compound, space group, system, theory, remark, result, observed
CoNi4Si8Zn2, "I-4m2, no. 119", temperature: 300, "self-consistent phonons (a learned potential corrected by r²SCAN, on DFT's structure as the potential relaxed it when warm)", -, "SCPH vibrational entropy S_vib at 300 K (r2SCAN-corrected potential) 350 J/(mol K); dynamical stabilization temperature (SCPH, r2SCAN-corrected potential) 0.0 K; SCPH anharmonicity σ at T = 300 K excluding zero-point fluctuations (interatomic potential corrected to the r2SCAN level) 0.19", -
Tl2ScInS4, P-3m1, temperature: 300, "self-consistent phonons (a learned potential corrected by r²SCAN+rVV10, on DFT's structure as the potential relaxed it when warm)", -, "SCPH vibrational entropy S_vib at 300 K (r2SCAN-corrected potential) 303.2 J/(mol K); dynamical stabilization temperature (SCPH, r2SCAN-corrected potential) 0.0 K; SCPH anharmonicity σ at T = 300 K excluding zero-point fluctuations (interatomic potential corrected to the r2SCAN level) 0.26", -
chalcopyrite CuInS2, I-42d, -, "self-consistent phonons (a learned potential corrected by r²SCAN, on DFT's structure as the potential relaxed it when warm)", -, "SCPH vibrational entropy S_vib at 300 K (r2SCAN-corrected potential) 132.8 J/(mol K); SCPH lattice vibrational free energy at 300 K (r2SCAN-corrected machine-learned force field) -18.7 meV/atom; equilibrium volume at 300 K (SCPH, r2SCAN-corrected MLIP) 21.42 Å³ per atom; SCPH anharmonicity parameter σ at T = 300 K with an interatomic potential corrected to the r2SCAN level 0.28", volume = 21.04 Å³/atom (diffraction)
InSSc2, "R-3m, no. 166", temperature: 300, "self-consistent phonons (a learned potential corrected by r²SCAN, on DFT's structure as the potential relaxed it when warm)", -, "SCPH vibrational entropy S_vib at 300 K (r2SCAN-corrected potential) 124.4 J/(mol K); dynamical stabilization temperature (SCPH, r2SCAN-corrected potential) 0.0 K; SCPH anharmonicity σ at T = 300 K excluding zero-point fluctuations (interatomic potential corrected to the r2SCAN level) 0.19", -
Cu2MgS3SeSi, "Cm, no. 8", -, "self-consistent phonons (a learned potential corrected by r²SCAN, on DFT's structure as the potential relaxed it when warm)", -, "SCPH vibrational entropy S_vib at 300 K (r2SCAN-corrected potential) 232.0 J/(mol K); SCPH lattice vibrational free energy at 300 K (r2SCAN-corrected machine-learned force field) -3.0 meV/atom; equilibrium volume at 300 K (SCPH, r2SCAN-corrected MLIP) 19.56 Å³ per atom; SCPH anharmonicity parameter σ at T = 300 K with an interatomic potential corrected to the r2SCAN level 0.26", -
Sc2SnP, P63/mmc, temperature: 300, "self-consistent phonons (a learned potential corrected by r²SCAN, on DFT's structure as the potential relaxed it when warm)", -, "SCPH vibrational entropy S_vib at 300 K (r2SCAN-corrected potential) 124.4 J/(mol K); dynamical stabilization temperature (SCPH, r2SCAN-corrected potential) 120 K; SCPH anharmonicity σ at T = 300 K excluding zero-point fluctuations (interatomic potential corrected to the r2SCAN level) 0.25", -
AsAu2CuO4, "P1, no. 1", -, "self-consistent phonons (a learned potential corrected by r²SCAN, on DFT's structure as the potential relaxed it when warm)", relaxed again to an a axis 8% shorter than its try's, SCPH vibrational entropy S_vib at 300 K (r2SCAN-corrected potential) 232.0 J/(mol K); SCPH lattice vibrational free energy at 300 K (r2SCAN-corrected machine-learned force field) 6.9 meV/atom; SCPH anharmonicity parameter σ at T = 300 K with an interatomic potential corrected to the r2SCAN level 0.26, -
AlZn4, "R-3m, no. 166", temperature: 300, "self-consistent phonons (a learned potential corrected by r²SCAN, on DFT's structure as the potential relaxed it when warm)", -, "SCPH vibrational entropy S_vib at 300 K (r2SCAN-corrected potential) 189.5 J/(mol K); dynamical stabilization temperature (SCPH, r2SCAN-corrected potential) 0.0 K; SCPH anharmonicity σ at T = 300 K excluding zero-point fluctuations (interatomic potential corrected to the r2SCAN level) 0.35", -
Cd5S4Se, "R3m, no. 160", -, "self-consistent phonons (a learned potential corrected by r²SCAN+rVV10, on DFT's structure as the potential relaxed it when warm)", -, "SCPH vibrational entropy S_vib at 300 K (r2SCAN-corrected potential) 377 J/(mol K); SCPH lattice vibrational free energy at 300 K (r2SCAN-corrected machine-learned force field) -34.9 meV/atom; equilibrium volume at 300 K (SCPH, r2SCAN-corrected MLIP) 25.79 Å³ per atom; anharmonicity score σ^A at 300 K from SCPH using an r2SCAN+rVV10-corrected MLIP 0.271", -
Heusler AuCuZn2, -, temperature: 300, "self-consistent phonons (a learned potential corrected by r²SCAN, on DFT's structure as the potential relaxed it when warm)", -, "SCPH vibrational entropy S_vib at 300 K (r2SCAN-corrected potential) 168.8 J/(mol K); dynamical stabilization temperature (SCPH, r2SCAN-corrected potential) 410 K; SCPH anharmonicity σ at T = 300 K excluding zero-point fluctuations (interatomic potential corrected to the r2SCAN level) 0.40", -
NaTaSe2, P63/mmc, temperature: 300, "self-consistent phonons (a learned potential corrected by r²SCAN+rVV10, on DFT's structure as the potential relaxed it when warm)", -, "SCPH vibrational entropy S_vib at 300 K (r2SCAN-corrected potential) 127.2 J/(mol K); dynamical stabilization temperature (SCPH, r2SCAN-corrected potential) 0.0 K; SCPH anharmonicity σ at T = 300 K excluding zero-point fluctuations (interatomic potential corrected to the r2SCAN level) 0.15", -
Ag2GaInTe4, "I-4, no. 82", -, "self-consistent phonons (a learned potential corrected by r²SCAN+rVV10, on DFT's structure as the potential relaxed it when warm)", -, "SCPH vibrational entropy S_vib at 300 K (r2SCAN-corrected potential) 368.8 J/(mol K); SCPH lattice vibrational free energy at 300 K (r2SCAN-corrected machine-learned force field) -63.6 meV/atom; equilibrium volume at 300 K (SCPH, r2SCAN-corrected MLIP) 31.99 Å³ per atom; anharmonicity score σ^A at 300 K from SCPH using an r2SCAN+rVV10-corrected MLIP 0.291", -
Au3In3Pd2, "P-62m, no. 189", temperature: 300, "self-consistent phonons (a learned potential corrected by r²SCAN+rVV10, on DFT's structure as the potential relaxed it when warm)", -, "SCPH vibrational entropy S_vib at 300 K (r2SCAN-corrected potential) 365.6 J/(mol K); dynamical stabilization temperature (SCPH, r2SCAN-corrected potential) 0.0 K; SCPH anharmonicity σ at T = 300 K excluding zero-point fluctuations (interatomic potential corrected to the r2SCAN level) 0.33", -
KCuS, Cmcm, temperature: 300, "self-consistent phonons (a learned potential corrected by r²SCAN+rVV10, on DFT's structure as the potential relaxed it when warm)", -, "SCPH vibrational entropy S_vib at 300 K (r2SCAN-corrected potential) 112.5 J/(mol K); dynamical stabilization temperature (SCPH, r2SCAN-corrected potential) 0.0 K; SCPH anharmonicity σ at T = 300 K excluding zero-point fluctuations (interatomic potential corrected to the r2SCAN level) 0.29", -
Y3InO, Pm-3m, temperature: 300, "self-consistent phonons (a learned potential corrected by r²SCAN, on DFT's structure as the potential relaxed it when warm)", -, "SCPH vibrational entropy S_vib at 300 K (r2SCAN-corrected potential) 171.5 J/(mol K); dynamical stabilization temperature (SCPH, r2SCAN-corrected potential) 0.0 K; SCPH anharmonicity σ at T = 300 K excluding zero-point fluctuations (interatomic potential corrected to the r2SCAN level) 0.16", -
Ag2CuAsO4, P1, -, "self-consistent phonons (a learned potential corrected by r²SCAN, on DFT's structure as the potential relaxed it when warm)", -, "SCPH vibrational entropy S_vib at 300 K (r2SCAN-corrected potential) 231.2 J/(mol K); SCPH lattice vibrational free energy at 300 K (r2SCAN-corrected machine-learned force field) 5.6 meV/atom; equilibrium volume at 300 K (SCPH, r2SCAN-corrected MLIP) 13.68 Å³ per atom; SCPH anharmonicity parameter σ at T = 300 K with an interatomic potential corrected to the r2SCAN level 0.268", -
CuBe, P213, temperature: 300, "self-consistent phonons (a learned potential corrected by r²SCAN, on DFT's structure as the potential relaxed it when warm)", -, "SCPH vibrational entropy S_vib at 300 K (r2SCAN-corrected potential) 44.0 J/(mol K); dynamical stabilization temperature (SCPH, r2SCAN-corrected potential) 0.0 K; SCPH anharmonicity σ at T = 300 K excluding zero-point fluctuations (interatomic potential corrected to the r2SCAN level) 0.22", -
MoNb3, "Fm-3m, no. 225", temperature: 300, "self-consistent phonons (a learned potential corrected by r²SCAN, on DFT's structure as the potential relaxed it when warm)", -, "SCPH vibrational entropy S_vib at 300 K (r2SCAN-corrected potential) 129.6 J/(mol K); dynamical stabilization temperature (SCPH, r2SCAN-corrected potential) 0.0 K; SCPH anharmonicity σ at T = 300 K excluding zero-point fluctuations (interatomic potential corrected to the r2SCAN level) 0.12", -